Computed values

Compound, Symmetry, Case, Method, Remark, Result, observed
wurtzite magnesium selenide, P6_3mc, -, DD-r2SCANH with spin-orbit coupling, -, calculated band gap 4.54 eV, "MgSe (zinc blende, F-43m): band gap = 4.05 eV (300 K)"
layered Li2MnO3, C2/m, -, r2SCAN+U, -, mean spins with what they induce (Mn) 3 μB, -
cadmium orthotellurate (Cd3TeO6), P2_1/c, -, DFT-r2SCAN, -, net magnetic moment 0.00 μB per atom, -
CaGeSeO6, P312, -, DFT-r2SCAN, -, shear modulus 69.0 GPa; Young's modulus 175 GPa; Poisson ratio 0.27; density 4.58 g/cm³; hydrostatic bulk modulus 118 GPa; universal anisotropy index 1.1, -
Ce5Si3, I4/mcm, "neutral Si vacancy (9-fold site), 32-atom cell", DFT-PBEsol, -, density of states within about 0.4 eV of the Fermi level 3.532 states/eV per atom; spin polarisation near the Fermi level 33.15 %; net spin moment of the cell 13.44 μB; largest spin moment on one atom 0.598 μB, -
Np3PaCs2O12, P-1, -, r2SCAN+U, -, other spins edge below the valence band top 0.81 eV; other spins edge above the conduction band bottom 0.04 eV, -
scheelite-type zirconium germanate, -, evaluated at temperature T = 600 K, DFT-r2SCAN, -, lattice thermal conductivity (a) 7.5 W/(m K); lattice thermal conductivity (b) 7.5 W/(m K); lattice thermal conductivity (c) 5.0 W/(m K), -
InPd2Cu, Fm-3m, -, HISS, -, volume 15.4 Å³ per atom, -
Li2CuO2, C2/m, -, r2SCAN+U, -, mean spins with what they induce (Cu) 1 μB, -
NpMgK2O6, Fm-3m, -, DFT-r2SCAN, -, field gradient Vzz (K) 0.00 ×10²¹ V/m²; field gradient Vzz (Mg) 0.00 ×10²¹ V/m²; field gradient Vzz (Np) 0.00 ×10²¹ V/m²; field gradient Vzz (O) 3.90 ×10²¹ V/m²; field gradient's asymmetry (O) 0.00; quadrupole coupling size (O) 2.41 MHz, -
tellurium dioxide (TeO2), C2, -, DFT-r2SCAN, -, largest Pockels coefficient 16.1 pm/V; largest n3r 154 pm/V; largest n3r over the permittivity along the field 10.0 pm/V, -
V2HfO6, C2/m, -, DFT-HSE06, -, volume 13.6 Å³ per atom, -
ZrCaGe2O7, C2, -, DFT-PBEsol, -, volume 13.4 Å³ per atom, -
cubic Hf3N4, I-43d, at 300 K, DFT-r2SCAN, -, cubic forces at classical thermal displacements percent of harmonic 10; four phonon percent of heat carrying phonons scattering 5; tunnelling percent of conductivity 8, -
YPb2NaBr8, P2/m, -, r2SCAN shifted to the HSE06 gap+SOC, -, refractive index at 589 nm (at 38° from c) 2.13; refractive index at 589 nm (at 39° from a) 2.15; refractive index at 589 nm (along b) 2.15, -
GaNa3P2, Ibam, -, DFT-HSE06, -, calculated band gap 1.84 eV, -
Sn4PdBa, Cmcm, -, DFT-r2SCAN, -, field gradient Vzz (Ba) -1.98 ×10²¹ V/m²; field gradient's asymmetry (Ba) 0.25; quadrupole coupling size (Ba) 11.3 MHz; highest NQR line (Ba) 5.72 MHz; field gradient Vzz (Pd) 1.16 ×10²¹ V/m²; field gradient's asymmetry (Pd) 0.67, -
Al5Ni3Y2, Cmc2_1, -, DFT-r2SCAN, -, absorption of a small sphere in water (400 to 700 nm) 16 μm²/μm³; absorption of a small sphere in water (700 to 1350 nm) 6.0 μm²/μm³, -
Pa2S3, Pnma, -, DFT-r2SCAN, -, plasma frequency 0.77 eV; rms Fermi velocity 1.14 ×10⁵ m/s; resistivity times mean free path 105 ×10⁻¹⁶ Ω m²; lowest plasma frequency 0.55 eV; highest plasma frequency 1.01 eV; resistivity times mean free path along best axis 64.1 ×10⁻¹⁶ Ω m², -
Y2Pd4Ga5, Fmmm, -, DFT-r2SCAN, -, reflectance (450 nm) 47 %; reflectance (550 nm) 54 %; reflectance (633 nm) 58 %; reflectance (650 nm) 59 %, -
CuHg2InS4, Pmn21, "neutral Cu vacancy, Cu-rich", DFT-r2SCAN, -, unrelaxed formation energy 1.29 eV; change of net moment 0.0 μB, -
L12 TiNi3, Pm-3m, -, PET-OMat-S (machine-learned potential), -, volume 11.7 Å³ per atom, TiNi3 (P63/mmc): volume = 11.67 Å³/atom (diffraction)
C2/c Lu2SiO5(11-1) on I4/mmm Ba4As2O(101), -, -, r2SCAN+rVV10 with HSE06 band edges, -, valence offset (film less substrate) -3.66 eV; conduction offset (film less substrate) 1.72 eV, -
CaF2(111) (Fm-3m) covered by SnO2(100) (P4_2/mnm), -, -, r2SCAN+rVV10, -, work of separation 1.27 J/m²; shortest distance across 2.04 Å; interface dipole 1.28 eV, -
CuPS3, P42/mnm, "(100) surface, ending in 2 S over S, from the bulk band edges", DFT-HSE06, -, surface electron affinity 3.89 eV, -
Sc2AlF9, P-3m1, -0.8% biaxial strain in the (0001) plane, DD-r2SCANH, -, calculated band gap 13.46 eV, -
LuNi4Cu3O12, Im-3, -, DFT-r2SCAN, -, calculated band gap 0.00 eV, -
Aurivillius-phase SBT, Cmc2_1, "Bi antisite on the Sr site, under the most favorable growth conditions for the defect", r2SCAN with HSE06 band edges, further charges may be stable, formation energy with Fermi level in mid gap -0.65 eV, -
AlAg6MgBa2, R-3m, -, DFT-r2SCAN, -, formation energy -0.17 eV per atom, -
Nb2Er2Sr3BaO12, Cm, -, r2SCAN+rVV10, -, change of the mean refractive index with pressure 0.78 10⁻³ per GPa; largest stress-optic coefficient 7.70 per TPa; largest acousto-optic figure of merit for longitudinal sound 0.46 10⁻¹⁵ s³/kg; largest Brillouin figure n⁷p²/ρv 37.2 10⁻⁹ m² s/kg, -
TcV2CaO8, C2/m, start: r²SCAN, G0W0@r2SCAN, -, band gap by G0W0 from r2SCAN 2.69 eV; least direct gap within one spin by G0W0 from r2SCAN 2.72 eV; splitting of the conduction edge between the spins by G0W0 from r2SCAN 0.00 eV; splitting of the valence edge between the spins by G0W0 from r2SCAN 0.00 eV, -
UBa2Cs2S6, C2/m, evaluated at temperature T = 300 K, r2SCAN+rVV10, -, cubic forces at classical thermal displacements percent of harmonic 19; four phonon percent of heat carrying phonons scattering 10; tunnelling percent of conductivity 8, -